InLaO3 (#185) was studied in r²SCAN, where its compression modulus equals 140 GPa.

BaMnCoP2 (I-4m2) was studied in GGA-PBEsol, where its compression modulus equals 97 GPa.

SnPt2Sc (#123) was studied in r²SCAN, where its (ρλ)_ab equals 13.65 10⁻¹⁶ Ω m² and its ρ × λ parallel to the c axis equals 7.276 10⁻¹⁶ Ω m².

Within r²SCAN, Fe4MnTi (#216) is found to have a shear modulus μ of 86.1 GPa, a tensile modulus of 218 GPa, a lateral contraction ratio ν of 0.26, a crystallographic density Dx of 7.01 g/cc, a modulus of hydrostatic compression of 155 GPa and a universal anisotropy index (5G_V/GR + KV/KR − 6) of 0.01.

Within r2SCAN+rVV10 shifted to the HSE06 gap, AgTl2ICl4 (#10) is found to have a RI at 589 nm (vibration direction 45° from a) of 2.08, a refractive index along the b axis at 589 nm of 2.11 and a refractive index at 589 nm at 24° to the c axis of 3.00.

zinc blende ZnS was studied in PBEsol, at 300 K with vibrations, on the crystal relaxed again in that, where its mean atomic volume equals 19.4 Å3/atom. Experimentally, it has a volume of 20.51 Å³/atom (diffraction).

In4AuAg3Ba2 (#115) was studied in r²SCAN, where its L* (CIELAB colour) equals 86, its redness (a*) equals -1, its CIELAB yellow-blue coordinate b* equals 12 and its metric chroma C*ab equals 12.

Within HSE, NiTa2S6 (#12) is found to have a calculated direct gap Eg^dir of 0.77 eV, a calculated Eg^SOC of 0.24 eV and a calculated minimum direct band gap with spin-orbit coupling of 0.78 eV.